r2SCAN gives SrBe4ZrO7 (P6_3mc) a fraction of the positive contribution to thermal expansion canceled by modes with negative Grüneisen parameters at 300 K (r2SCAN) of 1 % and an αV/3 at 300 K (r2SCAN, full QHA) of 6.1 ×10⁻⁶ K⁻¹.

r2SCAN+rVV10 gives C4H20FO4P (I4_1/a) a shear modulus of 7.2 GPa, a Young's modulus of elasticity of 19.2 GPa, a Poisson's ratio of 0.33, a density of 1.33 g/cm3, a bulk modulus (K) of 18.9 GPa and a universal anisotropy index (5G_V/GR + KV/KR − 6) of 0.23.

r2SCAN gives NpCm2O6 (P-3m1) an E_above_hull of 0.0 meV atom⁻¹, a cohesive energy (E_coh) of 6.60 eV/atom, a density of 11.24 g/cm3, a total magnetic moment of 0.00 μB per formula unit and a ΔEf with SOC of -3.390 eV/atom.

HSE06 predicts that the (001) ZrTiAg surface (P4/nmm) (9.3 Å thick layer) has a N(E) within ~0.2 eV of EF of 0.926 states/eV per atom.

r2SCAN predicts that Sr3Zn2Al4 (C2/m) has a colour parameter L* of 78, an a* of 1, a CIELAB b* of 2 and a CIELAB chroma C* of 3.

r2SCAN gives Y5AuSe4 (I4/m) an elastic stiffness constant C11 of 151 GPa, an elastic stiffness constant C12 of 43.8 GPa, an elastic stiffness constant C13 of 24.8 GPa, an elastic stiffness constant C33 of 188 GPa, an elastic stiffness constant C44 of 30.3 GPa and an elastic stiffness constant C66 of 43.2 GPa.

r2SCAN gives CsRbGa3 (I4/mmm) a calculated Eg^dir of 0.16 eV.

HSE06 predicts that MgBe2Se3 (Cmc2_1) (temperature: 300) has a highest principal lattice thermal conductivity at 300 K from the Peierls–Boltzmann equation with the HSE06 hybrid functional of 21.00 W/(m·K), a κL,avg (300 K, isotopically pure, BTE, HSE06) of 22.66 W/(m·K), a HSE06-BTE ratio of four-phonon to total scattering for heat-conducting modes at T = 300 K of 6.0 %, a HSE06 BTE mean free path Λ50 at 50% thermal conductivity accumulation at 300 K of 176.4 nm, a 300 K lattice thermal conductivity (LTC) along a from the Peierls–Boltzmann equation using HSE06 of 18.73 W/(m·K) and a lattice thermal conductivity along the b axis at 300 K from the Boltzmann transport equation with HSE06 of 21.00 W/(m·K).

r2SCAN+rVV10 gives K2TlRuBr6 (P-1) a Ru–Br nearest-neighbor distance of 2.51 Å, a Tl–Br nearest-neighbor distance of 3.14 Å and a K–Br nearest-neighbor distance of 3.29 Å.

r2SCAN predicts that RbBiSTe (R3m) has a formation energy per atom of -0.81 eV/atom.

r2SCAN+rVV10 predicts that FrInBi2 (C2/c) has a R at λ = 450 nm of 45 %, a R at λ = 550 nm of 44 %, a R at λ = 633 nm of 41 % and a R at λ = 650 nm of 40 %.

SevenNet-l3i5 (machine-learned potential) predicts that CuAlF4 (P-43m) (remark: doubtful: the cell is unstable against strain in DFT) has a bulk modulus of 56 GPa.

r2SCAN+U gives Sr2VO4 (P2_1/c) a bulk modulus of 87 GPa. In experiments on Sr2VO4 (I4/mmm), the bulk modulus is 135 GPa (powder, Vinet fit).

HSE06 predicts that a Cu–C defect pair (Cu(i)–C(O)) in m-HfO2 (remark: C_O–Cu_i(+7) may not be converged; a level of C_O–Cu_i may be missing; shallow levels aren't counted) has an upper limit of the stable charge-state range of 7 e.

r2SCAN+rVV10 predicts that La8Sb5Se (I-4) has a bulk modulus of 60 GPa.

r2SCAN+U predicts that CuCr3O8 (C2/m) (remark: without LO-TO splitting) has a maximum zone-center phonon frequency (no LO-TO splitting) of 949 cm-1.

r2SCAN+rVV10 gives Ba2PtSe (R-3m) a VB1–VB2 splitting of 0.08 eV.

r2SCAN predicts that Sc2Ni2Au (P4/mbm) has a principal EFG component Vzz at the Sc site of 2.37 ×10²¹ V/m², a η of the EFG at Sc of 0.16, a magnitude of CQ(Sc) of 12.6 MHz, a highest NQR transition frequency for Sc of 2.70 MHz, a principal EFG component Vzz at the Ni site of 6.64 ×10²¹ V/m² and a η of the EFG at Ni of 0.05.

r2SCAN+U+rVV10 gives Fr2MnBr6 (Fm-3m) a largest local spin moment inside an integration sphere of 3.57 μ_B.

HSE06 gives CdBe4Te5 (I-4m2) a calculated E_gap of 2.48 eV.

HSE06, on the structure from r2SCANh, of the electrons alone, at long wavelengths predicts that MgSiAsP (I2_12_12_1) has a n (HSE06) of 2.819 and a HSE06 birefringence of 0.057.

r2SCAN predicts that VMnAs (P4/nmm) has a net spin moment of 0.00 μB/atom.

r2SCAN+rVV10 predicts that Hf3VS8 (C2/m) has a principal EFG component Vzz at the V site of 1.66 ×10²¹ V/m², a η of the EFG at V of 0.23, a magnitude of CQ(V) of 2.08 MHz and a highest NQR transition frequency for V of 0.444 MHz.

r2SCAN+rVV10 predicts that TlErP2Se6 (P2_1) has a mean force-constant self-term for Tl of 27 N/m, a mean force-constant self-term for Er of 101 N/m, a mean force-constant self-term for P of 297 N/m and a mean force-constant self-term for Se of 120 N/m.